{"formula": "VO", "sg": "Pmmn", "xc": "PBEsol+DMFT at 600 K, paramagnetic", "highest DMFT-calculated instantaneous local moment along the quantization axis [Bohr magnetons]": 2.94, "DMFT long-time local moment along one axis in the paramagnetic state, maximum over sites [Bohr magnetons]": 2.86, "calculated energy gap of the paramagnetic state from dynamical mean-field theory [eV]": 2.21}
{"formula": "MgIn2S4", "sg": "P4122", "xc": "r²SCAN shifted to the HSE06 gap", "long-wavelength index of refraction": 2.45, "optical dielectric constant": 5.99, "index of refraction n for 589 nm light": 2.66, "zero-frequency electronic birefringence Δn(0)": 0.003, "birefringence at a wavelength of 589 nm": 0.000, "photon energy hν at the 1 per micron onset of direct absorption [eV]": 2.27}
{"formula": "Ag5TeS6", "sg": "C2/m", "xc": "DFT (r2SCAN)", "mean ε2 over 800–2500 nm (interband only, no Drude term)": 21}
{"formula": "BaLaAgTe3", "sg": "P21/m", "xc": "r²SCAN+rVV10", "second-order elastic constant C44 [GPa]": 16.5, "second-order elastic constant C55 [GPa]": 12.9, "second-order elastic constant C66 [GPa]": 31.5, "second-order elastic constant C15 [GPa]": -2.4, "second-order elastic constant C25 [GPa]": -1.2, "second-order elastic constant C35 [GPa]": -1.3}
{"formula": "Ba2BiTaO6", "sg": "R-3", "xc": "DFT (LDA)", "calculated band gap [eV]": 2.5, "experiment": "Ba2BiTaO6 (R-3): band gap 3.2 eV (film, 40 nm, optical absorption)"}
{"formula": "C7H9NO2S", "sg": "P1", "xc": "r²SCAN+rVV10", "occupation n_2p per C atom": 2.9, "normalized first moment of the occupied C 2p projected density of states about the VBM [eV]": -3.94, "occupation n_1s per H atom": 0.6, "normalized first moment of the occupied H 1s projected density of states about the VBM [eV]": -5.15, "occupation n_2p per O atom": 4.8, "normalized first moment of the occupied O 2p projected density of states about the VBM [eV]": -3.00}
{"formula": "ordered Hg0.25Zn0.75Se0.75Te0.25", "sg": "P3m1", "xc": "DFT (r2SCAN)", "lowest optical phonon frequency at Γ (imaginary shown as negative) [cm⁻¹]": 19.91}
{"formula": "Mn2Ga2Se5", "case": "Si_Ga defect in a sheet, 25% Si doping", "xc": "hybrid DFT (HSE06)", "remark": "not the ground state", "density of states N(E) averaged over approximately E_F ± 0.4 eV [states/eV per atom]": 0.097, "near-E_F spin polarization [%]": -20.53, "M_tot per cell [Bohr magnetons]": 19.77, "maximum spin magnetic moment on a single atom [Bohr magnetons]": 4.622}
{"formula": "ordered Ba0.5Ca0.5Al2O4", "sg": "Imm2", "xc": "DFT (r2SCAN)", "dω_max/dP [cm-1/GPa]": 4.9, "Gruneisen parameter of the highest phonon mode": 0.51, "minimum phonon Gruneisen parameter with a low-frequency cutoff of 50 cm-1": -0.05, "B_0 [GPa]": 95}
{"formula": "Cr3PdN", "sg": "P-4m2", "case": "neutral V_Cr defect, at (0, 0.5, 0.47), Wyckoff 2g, in the Cr-rich regime", "xc": "DFT (r2SCAN)", "energy of formation [eV]": 1.8}
{"formula": "(100) Sb2AsSe2 surface", "sg": "C2/m", "case": "top layer Se, then Sb and As", "xc": "r²SCAN+rVV10", "Δz of surface Se (positive away from the slab center) [Å]": 0.03}
{"formula": "WCrMnGa", "sg": "F-43m", "xc": "DFT (r2SCAN)", "volume magnetization μ_0M [T]": 0.45, "degree of spin polarisation at the Fermi energy [%]": -99}
{"formula": "(11-21) Ca3AgAl3Ge2 surface", "sg": "P-62m", "case": "top layer AgAl, then Ca", "xc": "DFT (r2SCAN)", "electron work function [eV]": 3.6}
{"formula": "Rb4PdPtSe4", "sg": "C2/m", "xc": "DFT-PBEsol", "average volume per atom [Å³ per atom]": 29}
{"formula": "Rb3Au2TlBi2", "sg": "Pm", "xc": "r²SCAN+rVV10", "electron effective mass m* [m_e]": 0.58}
{"formula": "Tb2OS2", "sg": "P21/c", "case": "at 600 K", "xc": "DFT (r2SCAN)", "wavenumber below which modes carry 50% of the heat in a polycrystal with 100 nm grains [cm⁻¹]": 53, "wavenumber below which modes carry 90% of the heat in a polycrystal with 100 nm grains [cm⁻¹]": 158}
{"formula": "Ca3Pd3Al", "sg": "Cmcm", "xc": "DFT (r2SCAN)", "spectral extent of optical hyperbolicity [eV]": 0.00, "mean ε2 over 800–2500 nm (interband only, no Drude term)": 39}
{"formula": "Fe2BP3O12", "sg": "P63/m", "xc": "PBE+U", "remark": "in its own antiferromagnetic order", "net magnetic moment μ [μB per atom]": 0.0}
{"formula": "Ti4PN3", "sg": "P63/mmc", "xc": "DFT (r2SCAN)", "unscreened plasma energy of the conduction electrons [eV]": 3.05, "smallest principal Drude plasma energy ħω_p [eV]": 2.89, "position of the lowest plasmon resonance [eV]": 16.05, "plasmonic quality factor −ε_1/ε_2 at 633 nm": 1.0, "solar absorptivity of the opaque material [%]": 34, "T_lum (film thickness 10 nm) [%]": 33}
{"formula": "SrCo(SeO4)2", "sg": "R-3", "xc": "r²SCAN+U", "second-order elastic constant C11 [GPa]": 121, "second-order elastic constant C12 [GPa]": 48.8, "second-order elastic constant C13 [GPa]": 37.3, "second-order elastic constant C33 [GPa]": 75.1, "second-order elastic constant C44 [GPa]": 36.7, "second-order elastic constant C14 [GPa]": 11.2}
{"formula": "zircon-type HfSiO4", "case": "V_Hf defect", "xc": "PBE0", "remark": "the host may rearrange around v_Hf(+1)", "trap level E_t − E_v (+/0) [eV]": 1.35}
{"formula": "SrCaMnF6", "sg": "P312", "xc": "hybrid DFT (HSE06)", "calculated direct band gap [eV]": 5.48}
{"formula": "Ni2AlP", "sg": "P21/c", "xc": "DFT (r2SCAN)", "average volume per atom [Å³ per atom]": 12}
{"formula": "MgZn2Se3", "sg": "Cc", "case": "interstitial H", "xc": "hybrid DFT (HSE06)", "trap level E_t − E_v (+/-) [eV]": 1.68, "trap depth E_c − E_t (+/-) [eV]": 1.11}